Simulation summary

| compound | space group | system | theory | remark | result | measured |
|---|---|---|---|---|---|---|
| silver(II) fluorosulfate (AgS2O6F2) | P-1 | - | r2SCAN+rVV10 | - | elastic stiffness constant C24 -6.5 GPa; elastic stiffness constant C25 -2.0 GPa; elastic stiffness constant C26 1.3 GPa; elastic stiffness constant C34 4.6 GPa; elastic stiffness constant C35 -1.5 GPa; elastic stiffness constant C36 0.1 GPa | - |
| HfZrCS | P63mc | - | r2SCAN+SOC | - | average volume per atom 15.2 A^3/atom | - |
| Ge2Bi2Te5 | Cm | -0.8% biaxial strain in the (100) plane | HSE06 | - | lattice constant a 13.67 Å; unit-cell parameter b 6.084 Å; unit-cell edge length c 9.617 Å; crystal density 6.801 g/cm3; mean nearest-neighbour (NN) spacing 2.837 Å; minimum distance from Bi to its nearest neighbors 2.907 Å | unstrained Ge2Bi2Te5 (trigonal, P-3m1): density 7.17 g/cm³ (293 K, calculated from lattice parameters) |
| silver manganese phosphate (AgMnPO4) | P-1 | - | r2SCAN+U | - | B/G ratio 3.11; P-wave velocity VP 5.01 km/s; vt 2.37 km/s; average speed of sound 2.67 km/s; T_Debye 344 K; minimal lattice thermal conductivity (k_min) 1.0 W m-1 K-1 | - |
| C13H11F6N4P | P21/m | - | r2SCAN+rVV10 | - | mh* along b 2.1 mₑ; hole effective mass along c 2.2 mₑ | - |
| ordered Hg0.5Cd0.5Te | P-4m2 | Te-on-Cd antisite defect (Te_{Cd}) | r2SCAN+rVV10 with HSE06 band edges | further charges may be stable | number of unpaired electrons (q = +2) 0.00; number of unpaired electrons (q = +1) 1; number of unpaired electrons (q = 0) 0.00 | - |
| NbTaCTe2 | P3m1 | - | r2SCAN+rVV10 | - | n(Te 5s) per atom summed over filled states 1.8; barycentre of the filled part of the Te 5s band referenced to the Fermi energy -11.55 eV; n(Te 5p) per atom summed over filled states 4.1; barycentre of the filled part of the Te 5p band referenced to the Fermi energy -3.35 eV | - |
| Al3O3N | R-3m | O-on-N antisite defect (O_{N}), in the growth that favours it most | r2SCAN with HSE06 band edges | - | defect formation energy of the +1 charge state for EF at the valence band edge -3.63 eV | - |
| CaNiP2O7 | P-1 | (101) surface, ending in O over Ni, from the bulk band edges | r2SCAN+U | - | surface ionization potential 7.95 eV | - |
| BiRh2Te3 | P-3m1 | - | r2SCAN+rVV10 | - | n(Bi 6s) per atom summed over filled states 1.9; barycentre of the filled part of the Bi 6s band referenced to the Fermi energy -11.07 eV; n(Bi 6p) per atom summed over filled states 2.8; barycentre of the filled part of the Bi 6p band referenced to the Fermi energy -3.18 eV; n(Rh 4d) per atom summed over filled states 8.4; barycentre of the filled part of the Rh 4d band referenced to the Fermi energy -2.58 eV | - |
| AsSe2 | C2 | H at an interstitial site (H_{i}) | r2SCAN+rVV10 with HSE06 band edges | - | (+1/−1) defect level above the top of the valence band 0.76 eV; (+1/−1) defect level below the bottom of the conduction band 1.00 eV | - |
| BaPt(CN)4·4H2O | C2/c | - | r2SCAN+rVV10 | - | E_above_hull 151 meV/atom; E_coh 4.74 eV/atom; crystal density 3.34 g/cm3; formation enthalpy with spin-orbit coupling -0.716 eV/atom | density 3.05 g/cm³ |
| NbMnRuSn | F-43m | - | r²SCAN | - | real permittivity ε′ at 633 nm 12; imaginary part of the dielectric constant at a wavelength of 633 nm 22 | - |
| buetschliite (K2CaC2O6) | - | - | r²SCAN | - | enthalpy of formation -2.17 eV/atom | - |
| FeCoS2 | P-4m2 | - | GAM | - | theoretical band-gap energy 0.00 eV | - |
| Ga5AuTi6 | Immm | - | r²SCAN | metallic, and in good metals electrons carry most of the heat | B/G ratio 1.74; P-wave velocity VP 5.51 km/s; vt 3.15 km/s; average speed of sound 3.50 km/s; T_Debye 415 K; minimal lattice thermal conductivity (k_min) 1.0 W m-1 K-1 | - |
| BiPt4La | F-43m | - | r²SCAN | - | absorptive part of the interband relative permittivity at 3 eV 19; absorptive part of the interband relative permittivity at 5 eV 9.4 | - |
| bismuth oxyiodide (BiOI) | - | freestanding sheet, +2.25% biaxial strain in its plane | r²SCAN | - | CBM depth below vacuum 5.06 eV | - |
| Zn4AuCa | Cmcm | - | r²SCAN | - | density of states at the Fermi level with spin-orbit coupling 0.44 per eV per atom | - |
| AuRbTe | P63/mmc | - | r2SCAN+rVV10 | - | average volume per atom 32.8 A^3/atom | volume 32.81 Å³/atom (diffraction) |
| Mn3Nb2Si | P63/mmc | - | r²SCAN | - | average Nb Bader charge 0.83 e; average Mn Bader charge -0.26 e; average Si Bader charge -0.87 e | - |
| CoSrIO6 | P312 | - | r²SCAN | - | ab-plane effective electron mass 2.4 mₑ; electron mass parallel to the c-axis 16 mₑ | - |
| lutetium oxide (110) grown on sodium lutetium sulfide (10-11) | - | - | r2SCAN+rVV10 with HSE06 band edges | - | VBO (Lu2O3 − NaLuS2) -1.99 eV; CBO (Lu2O3 − NaLuS2) 0.474 eV | - |
| Bi3Au2 | P63/mmc | - | r2SCAN+rVV10 | - | theoretical band gap with SOC 0.00 eV | - |